Simulation summary

Formula; Theory; Remark; Cell volume per atom [Å³ per atom]; experimental value
CdCl2-type FeCl2; BLYP; it relaxed far from the starting structure; 39.7; volume = 21.91 Å³/atom (diffraction)